For arsenic, the first ionization potential is 9.79 eV.

For selenium, the first ionization potential is 9.75 eV.

Bromine's first ionization potential is 11.81 eV.

The first ionization potential of the krypton atom is 14.00 eV.